1. NiPt(CN)4 (space group #65): r²SCAN average volume per atom 17 A^3/atom
2. GdAlWO6 (space group #33): HSE average volume per atom 11 A^3/atom
3. LaYNi2O6 (space group #4): r²SCAN average volume per atom 11 A^3/atom
4. ScAl2N3 (space group #119): DFT-LDA average volume per atom 11 A^3/atom
5. Ca3AsN (space group #62): r2SCAN+rVV10 average volume per atom 21 A^3/atom; vs lab value: volume = 21.59 Å³/atom (diffraction)
6. ZnBeCl4 (space group I-4): r²SCAN average volume per atom 23 A^3/atom
7. Cs3FeSe2I2 (space group Immm): r2SCAN+rVV10 average volume per atom 44 A^3/atom
8. BaCuVSe4 (space group #82): r2SCAN+rVV10 average volume per atom 25 A^3/atom
9. zinc-blende ZnSe, +1% biaxial strain parallel to (001): GGA-PBEsol average volume per atom 22 A^3/atom; vs lab value: unstrained ZnSe (F-43m): volume = 22.76 Å³/atom (diffraction)
10. ZnIn2Te4 (space group #160): r2SCAN+rVV10 average volume per atom 32 A^3/atom
11. NaCdSbS3 (space group C2/c): r²SCAN average volume per atom 24 A^3/atom
12. In2SiS4 (space group #23): r2SCAN+rVV10 average volume per atom 26 A^3/atom
13. Ag2O (space group Fd-3m): GGA-PBE average volume per atom 15 A^3/atom; vs lab value: Ag2O (Pn-3m): volume = 17.50 Å³/atom (diffraction)
14. BaNiO2 (space group #63): r²SCAN average volume per atom 16 A^3/atom; vs lab value: volume = 15.66 Å³/atom (diffraction)
15. KBiO2 (space group #8): r²SCAN average volume per atom 18 A^3/atom; vs lab value: KBiO2 (C2/c): volume = 18.92 Å³/atom (diffraction)
16. NaGeCl3 (space group #62): r2SCAN+rVV10 average volume per atom 25 A^3/atom
17. berdesinskiite (TiV2O5): GGA-PBE average volume per atom 11 A^3/atom
18. Rb2CuTi2F12 (space group #2): r2SCAN+U average volume per atom 15 A^3/atom
19. LiCrS2 (space group #141): r²SCAN average volume per atom 16 A^3/atom; vs lab value: LiCrS2 (P-3m1): volume = 15.57 Å³/atom (diffraction)
20. ordered Zr0.5Ti0.5N (space group #166): PET-OMAD-S (machine-learned potential) average volume per atom 11 A^3/atom
21. LiMgF3 (space group #33): r²SCAN average volume per atom 10 A^3/atom
22. AgBi2Se3Cl (space group #11): GGA-PBE average volume per atom 27 A^3/atom; vs lab value: volume = 25.25 Å³/atom (diffraction)
23. PdBe5 (space group #216): r²SCAN average volume per atom 9 A^3/atom
24. 1T-NbSe2: vdW-DF-cx average volume per atom 21 A^3/atom; vs lab value: NbSe2 (P-6m2): volume = 22.24 Å³/atom (diffraction)